With HSE06, we obtain for 4H-zinc sulphide (+1.6% axial strain in the [0001] direction) a computed E_g^dir of 3.342 eV. Measurements on unstrained ZnS (4H, P63mc) find a band gap of 3.85 eV. Calculations on CeCl6LiSr (P-31c) with r2SCAN+U yield a distance between the nearest lithium and chlorine atoms of 2.61 Å, a distance between the nearest cerium and chlorine atoms of 2.77 Å and a distance between the nearest strontium and chlorine atoms of 2.92 Å. Calculations on Cu5Si2S7 (Cc) with r2SCAN yield a modulus of rigidity of 35.0 GPa, an E of 92.6 GPa, a Poisson's ratio of 0.32, a ρ_calc of 4.07 g/cm3, a modulus of hydrostatic compression of 87.1 GPa and a universal anisotropy of 0.30. When Cu5Si2S7 (monoclinic) is measured, the density is 4.1 g/cm³. With HSE06 with spin–orbit coupling, we obtain for electrons in Ga2Te2Se (Cc) a S (600 K, doping 1e+18 cm⁻³) of -557 uV/K, a S (600 K, doping 1e+19 cm⁻³) of -367 uV/K, a S (600 K, doping 1e+20 cm⁻³) of -220 uV/K and a S (600 K, doping 1e+21 cm⁻³) of -111 uV/K. With r2SCAN, we obtain for PdTe2 (Pa-3) an E_f of -0.29 eV per atom. In the lab, PdTe2 (P-3m1) shows a formation enthalpy of -0.2617 eV/atom (298.15 K, solution calorimetry). Calculations on the GaAs(110) (F-43m)/MgSiAs2(101) (I-42d) heterointerface with r2SCAN+rVV10 with HSE06 band edges yield a barrier height for holes going from GaAs to MgSiAs2 of 0.06 eV and a barrier height for electrons going from MgSiAs2 to GaAs of -0.39 eV. With r2SCAN+rVV10, we obtain for AgBr6Cs2Y (Fm-3m) a m*_DOS (electrons) of 1.0 m0, a 300 K effective density of conduction-band states N_C of 2.6e+19 per cm³, a gap to the next-higher conduction band of 0.12 eV, a hole effective mass of 0.88 m0, a hole density-of-states effective mass of 7.1 m0 and a VB effective density of states at 300 K of 4.7e+20 per cm³. Calculations on Y8SnBi5 (I-4) with r2SCAN+rVV10 yield an electric field gradient V_zz at Sn of 5.38 ×10²¹ V/m² and a (V_xx − V_yy)/V_zz at the Sn site of 0.00. Calculations on Br_F in a sheet of copper(III) fluoride (sublattice concentration 1/24) with HSE06 (remark: doubtful: two programs disagree under PBEsol) yield a substitution energy of 1.62 eV. With HSE06, we obtain for SrHgNb2O7 (Imma) a computed band gap E_g of 3.44 eV. Calculations on cadmium sulphide (R3m) with r2SCAN+rVV10 yield a stiffness coefficient c11 of 86.9 GPa, a stiffness coefficient c12 of 54.6 GPa, a stiffness coefficient c13 of 47.2 GPa, a stiffness coefficient c33 of 95.2 GPa, a stiffness coefficient c44 of 13.8 GPa and a stiffness coefficient c14 of -3.8 GPa. With r2SCAN, we obtain for Ti2W (P-3m1) an ε_2^inter(0.5 eV) of 77, an ε_2^inter(0.75 eV) of 73, an ε_2^inter(1 eV) of 56, an ε_2^inter(1.25 eV) of 39, an ε_2^inter(1.5 eV) of 25 and an ε_2^inter(2 eV) of 15. With r2SCAN, we obtain for CrSiZr (Pnma) a magnetic transition temperature from mean-field theory (MFT) of 1690 K, a θ_CW of -1540 K, an energy width of the spin-wave spectrum of 366 meV and a fastest spin-wave speed of 120 km/s. Calculations on In2S2Te (R3m) with LDA yield a lowest optical phonon frequency at Γ (imaginary shown as negative) of 47.18 cm^-1. Calculations on AlGaLaY (F-43m) with r2SCAN yield an unscreened intraband plasma energy of 3.84 eV, a lowest plasmon energy of 12.91 eV, an interband absorption onset energy of 0.42 eV, a negative of the ratio of the real to the imaginary part of the permittivity at 633 nm of 0.21, a solar absorptance of an opaque sample of 39 % and a light transmittance τ_v of a 10 nm layer of 17 %. With HSE06, we obtain for CSY2 (P6_3/mmc) a lowest optical phonon frequency at Γ (imaginary shown as negative) of 65.75 cm^-1. Calculations on interstitial F in amorphous Zr2Al2O7 (mean over sites) with HSE06 (remark: this method failed its lab check; a learned potential made the glass) yield an ε(-/0) − E_v of 1.01 eV and an E_c − ε(-/0) of 4.26 eV. With BEEF-vdW, we obtain for LuMnO3 (P63cm) an E_f of -2.71 eV per atom. With r2SCAN, we obtain for Mg4Sn3Sr (P4/mmm) a ρ × λ (worst axis) of 118 ×10⁻¹⁶ Ω m². Calculations on HoIO6Sr (P-31c) with r2SCAN (remark: 4f levels left out) yield a ΔE_hull of 0.0 meV atom⁻¹, a ρ_calc of 5.76 g/cm3 and a formation energy with SOC of -2.088 eV per atom. Calculations on Al2Ba3Sn2 (Immm) with HSE06 yield a computed band gap E_g of 0.00 eV. Calculations on Ba2CoO6Sb (Fm-3m) with PBEsol (remark: not the ground state) yield a lowest optical phonon frequency at Γ (imaginary shown as negative) of 122.7 cm^-1. Calculations on holes in Au2Ba (P6/mmm) with HSE06 with spin–orbit coupling yield a S (900 K, doping 1e+18 cm⁻³) of -16 uV/K, a S (900 K, doping 1e+19 cm⁻³) of -16 uV/K, a S (900 K, doping 1e+20 cm⁻³) of -16 uV/K and a S (900 K, doping 1e+21 cm⁻³) of -15 uV/K. With r2SCAN, we obtain for thallium dihydrogen phosphite (Pna2_1) (remark: without LO-TO splitting) a maximum zone-center phonon frequency (no LO-TO splitting) of 2820 cm^-1. Calculations on HNi3Ti (Pm-3m) with r2SCAN yield a net magnetic moment μ of 0.19 μB per atom. With r2SCAN with spin–orbit coupling, we obtain for conduction electrons in Cu2SSe2Sn (Cmc2_1) (remark: The undoped crystal's own electrons and holes change the coefficient by 10 μV/K or more up to 10¹⁸ per cm³ at 300 K, up to 10¹⁹ at 600 K and up to 10²⁰ at 900 K, and the second set's often at heavier doping and lower temperature too. Those values hang on the gap, and on giving electrons and holes the same relaxation time. r2SCAN usually makes a gap too narrow. HSE06 gives these bands a gap of 0.43 eV) a S (300 K, doping 1e+18 cm⁻³) of -87 uV/K, a S (300 K, doping 1e+19 cm⁻³) of -74 uV/K, a S (300 K, doping 1e+20 cm⁻³) of -76 uV/K and a S (300 K, doping 1e+21 cm⁻³) of -45 uV/K. Calculations on rubidium periodate (I4_1/a) with r2SCAN (remark: without LO-TO splitting) yield a maximum zone-center phonon frequency (no LO-TO splitting) of 859 cm^-1. In experiments on RbIO4 (I41/a), the highest zone-centre phonon is 853.3 cm⁻¹ (powder, 293 K, Raman). With r2SCAN with spin–orbit coupling, we obtain for conduction electrons in trirubidium hydrogen diselenate (C2/c) a maximum S²σ/τ at 300 K of 3.1 ×10¹⁰ W/(m K² s), a maximum S²σ/τ at 600 K of 8.3 ×10¹⁰ W/(m K² s) and a maximum S²σ/τ at 900 K of 14 ×10¹⁰ W/(m K² s). Calculations on BaLa2Nb2O9 (I4/mmm) (-0.5% uniaxial strain along [100]) with PET-MAD-S 1.6+D3(BJ) (machine-learned potential) yield a cell volume per atom of 13.9 Å^3/atom. Calculations on NdHoH2Cl4 (P-6m2) with HSE06 (remark: 4f levels left out) yield a computed minimum direct band gap of 5.10 eV. Calculations on CsPd2Te3 (P-3m1) with r2SCAN+rVV10 yield a mean atoms-in-molecules (AIM) charge on Cs of 0.78 e, a mean atoms-in-molecules (AIM) charge on Pd of -0.18 e and a mean atoms-in-molecules (AIM) charge on Te of -0.14 e. With EAM (force field), we obtain for Al12CoPt3 (P4/mmm) ((001) plane strained biaxially by -2.25%) a strain energy of 8.307 meV atom⁻¹ and a half-trace of the in-plane stress tensor (compression negative) of -3.904 GPa.